r2SCAN run on LaPd3Au9 (C2/m) finished: energy above hull = 19 meV/atom, cohesive energy = 3.95 eV/atom, states at Fermi level = 0.30 per eV per atom, unenhanced Sommerfeld coefficient = 9.4 mJ/(mol K²), density = 15.3 g/cm³, formation energy with spin-orbit coupling = -0.331 eV/atom
PBEsol+DMFT run on WMoIrAg (Pmma), (001) surface, 9.8 Å film finished: electronic heat capacity coefficient γ = 13.116 mJ/(mol K²)
PBEsol+DMFT run on Sn1 V1 Zr1 (I4/mmm) finished: electronic heat capacity coefficient γ = 6.471 mJ/(mol K²)
r2SCAN run on Cu1 Fe3 Ge2 Zr3 (P-62m) finished: energy above hull = 73 meV/atom, cohesive energy = 5.18 eV/atom, states at Fermi level = 0.36 per eV per atom, unenhanced Sommerfeld coefficient = 7.65 mJ/(mol K²), density = 7.39 g/cm³
PET-OMAD-S (machine-learned potential) run on Mg2AgAlS4 (I-42m) finished: lowest optical phonon at the zone centre (negative if imaginary) = 66.84 cm⁻¹, mean linear thermal expansion coefficient at 300 K = 4.931 10⁻⁶/K, mean Grüneisen parameter at 300 K = 0.547, heat capacity at constant pressure at 300 K = 176.08 J/(mol K), entropy at 298.15 K = 229.60 J/(mol K)
r²SCAN+rVV10 run on BaCaInN (Cmcm) finished: energy above hull = 50 meV/atom, cohesive energy = 3.73 eV/atom, states at Fermi level = 0.33 per eV per atom, unenhanced Sommerfeld coefficient = 3.16 mJ/(mol K²), density = 4.81 g/cm³
r2SCAN run on ZrCu2P2 (P-3m1) finished: vibrational entropy (50 K) = 10.5 J/(mol K), vibrational entropy (100 K) = 42.0 J/(mol K), vibrational entropy (200 K) = 100.5 J/(mol K), vibrational entropy (298 K) = 143.5 J/(mol K), vibrational entropy (600 K) = 226.0 J/(mol K), vibrational entropy (1000 K) = 288.5 J/(mol K)
PBEsol+DMFT run on As1 Cu1 Pd1 Se1 (P4/nmm) finished: electronic heat capacity coefficient γ = 2.724 mJ/(mol K²)
r2SCAN run on CaLa2Au3 (P4/mmm) finished: energy above hull = 55 meV/atom, cohesive energy = 4.20 eV/atom, states at Fermi level = 0.69 per eV per atom, unenhanced Sommerfeld coefficient = 9.78 mJ/(mol K²), density = 9.71 g/cm³, formation energy with spin-orbit coupling = -0.847 eV/atom
r2SCAN run on Ca1 Mg3 Pd4 (P4/mmm) finished: energy above hull = 44 meV/atom, cohesive energy = 3.61 eV/atom, states at Fermi level = 0.33 per eV per atom, unenhanced Sommerfeld coefficient = 6.24 mJ/(mol K²), density = 6.54 g/cm³
r²SCAN+rVV10 run on Ce3 Pu1 Rb3 S8 (R-3m) finished: energy above hull = 13 meV/atom, cohesive energy = 4.99 eV/atom, states at Fermi level = 1.02 per eV per atom, unenhanced Sommerfeld coefficient = 36.0 mJ/(mol K²), density = 4.25 g/cm³
PBEsol+DMFT run on Hf1 In3 Ti2 (P-3m1) finished: electronic heat capacity coefficient γ = 16.140 mJ/(mol K²)
r²SCAN, quasi-harmonic to first order, at constant pressure, with the electrons' part, if any run on Sc4TiS8 (R-3m) finished: heat capacity at constant pressure at 300 K by r2SCAN = 302 J/(mol K)
PBEsol+DMFT run on Pt1 Ti4 (R-3m) finished: electronic heat capacity coefficient γ = 19.110 mJ/(mol K²)
r2SCAN run on Zr4SiC3 (P63/mmc) finished: energy above hull = 54 meV/atom, cohesive energy = 7.23 eV/atom, states at Fermi level = 0.24 per eV per atom, unenhanced Sommerfeld coefficient = 4.56 mJ/(mol K²), density = 6.06 g/cm³
PBEsol+DMFT run on As1 P1 Ru2 Y1 (Fmm2) finished: electronic heat capacity coefficient γ = 5.460 mJ/(mol K²)
PET-OMAD-S (machine-learned potential) run on Au2 Zr1 (I4/mmm) finished: lowest optical phonon at the zone centre (negative if imaginary) = 109.2 cm⁻¹, mean linear thermal expansion coefficient at 300 K = 11.88 10⁻⁶/K, thermal expansion coefficient across the c axis at 300 K = 14.29 10⁻⁶/K, thermal expansion coefficient along the c axis at 300 K = 7.074 10⁻⁶/K, mean Grüneisen parameter at 300 K = 2.444, heat capacity at constant pressure at 300 K = 74.67 J/(mol K)
r2SCAN run on Zr4InSnN2 (P-6m2) finished: energy above hull = 43 meV/atom, cohesive energy = 5.97 eV/atom, states at Fermi level = 0.43 per eV per atom, unenhanced Sommerfeld coefficient = 8.08 mJ/(mol K²), density = 7.48 g/cm³, formation energy with spin-orbit coupling = -1.220 eV/atom
r²SCAN+rVV10 run on La1 Pd1 Pm1 Se3 (P2_1/m) finished: energy above hull = 46 meV/atom, states at Fermi level = 0.02 per eV per atom, unenhanced Sommerfeld coefficient = 0.30 mJ/(mol K²), density = 6.89 g/cm³
r2SCAN run on C1 Sc4 Sn2 (I4/mmm) finished: energy above hull = 0.0 meV/atom, cohesive energy = 5.18 eV/atom, states at Fermi level = 0.07 per eV per atom, unenhanced Sommerfeld coefficient = 1.12 mJ/(mol K²), density = 4.81 g/cm³, formation energy with spin-orbit coupling = -0.856 eV/atom
r2SCAN run on TaV2W2 (R-3m) finished: energy above hull = 95 meV/atom, cohesive energy = 6.69 eV/atom, states at Fermi level = 1.05 per eV per atom, unenhanced Sommerfeld coefficient = 12.35 mJ/(mol K²), density = 14.12 g/cm³, formation energy with spin-orbit coupling = -0.032 eV/atom
r2SCAN run on Fe1 P1 Ru1 (P4/nmm) finished: energy above hull = 14 meV/atom, cohesive energy = 5.19 eV/atom, states at Fermi level = 0.30 per eV per atom, unenhanced Sommerfeld coefficient = 2.10 mJ/(mol K²), density = 8.48 g/cm³
r2SCAN run on Ga1 Pd14 Rh1 (Amm2) finished: energy above hull = 41 meV/atom, cohesive energy = 4.20 eV/atom, states at Fermi level = 1.15 per eV per atom, unenhanced Sommerfeld coefficient = 43.5 mJ/(mol K²), density = 11.63 g/cm³
PBEsol+DMFT run on FeSi-type CoSi finished: electronic heat capacity coefficient γ = 0.976 mJ/(mol K²); vs measured: Sommerfeld coefficient 1 mJ/(mol K²) (at a low temperature, from the heat capacity, on a single crystal)
r2SCAN run on Hf2 In1 (I4/mmm) finished: energy above hull = 0.0 meV/atom, cohesive energy = 5.26 eV/atom, states at Fermi level = 0.90 per eV per atom, unenhanced Sommerfeld coefficient = 6.39 mJ/(mol K²), density = 11.89 g/cm³, formation energy with spin-orbit coupling = -0.222 eV/atom
r²SCAN+rVV10 run on La3PSe2 (P-3m1) finished: energy above hull = 15 meV/atom, cohesive energy = 5.78 eV/atom, states at Fermi level = 0.44 per eV per atom, unenhanced Sommerfeld coefficient = 6.18 mJ/(mol K²), density = 6.00 g/cm³
PBEsol+DMFT run on Cu2 Ni2 Ru1 (Imm2) finished: electronic heat capacity coefficient γ = 20.960 mJ/(mol K²)
r2SCAN run on Ga3 Mg2 Pd4 (C2/m) finished: energy above hull = 13 meV/atom, cohesive energy = 3.79 eV/atom, states at Fermi level = 0.33 per eV per atom, unenhanced Sommerfeld coefficient = 6.93 mJ/(mol K²), density = 8.09 g/cm³
r2SCAN run on Co1 Mg2 (Fddd) finished: energy above hull = 86 meV/atom, cohesive energy = 2.63 eV/atom, states at Fermi level = 0.30 per eV per atom, unenhanced Sommerfeld coefficient = 2.10 mJ/(mol K²), density = 3.49 g/cm³
r2SCAN run on Al1 Fe1 Pt2 (P4/mmm) finished: energy above hull = 25 meV/atom, cohesive energy = 5.61 eV/atom, states at Fermi level = 0.34 per eV per atom, unenhanced Sommerfeld coefficient = 3.24 mJ/(mol K²), density = 13.94 g/cm³, formation energy with spin-orbit coupling = -0.677 eV/atom
r2SCAN run on PdBe5 (F-43m) finished: energy above hull = 0.0 meV/atom, cohesive energy = 4.17 eV/atom, states at Fermi level = 0.15 per eV per atom, unenhanced Sommerfeld coefficient = 2.22 mJ/(mol K²), density = 4.72 g/cm³; vs measured: PdBe5 (phase not stated): density 4.67 g/cm³ (X-ray density)
r2SCAN run on Al5 Sc4 Zr1 (P4/mmm) finished: energy above hull = 46 meV/atom, cohesive energy = 4.42 eV/atom, states at Fermi level = 0.49 per eV per atom, unenhanced Sommerfeld coefficient = 11.6 mJ/(mol K²), density = 3.52 g/cm³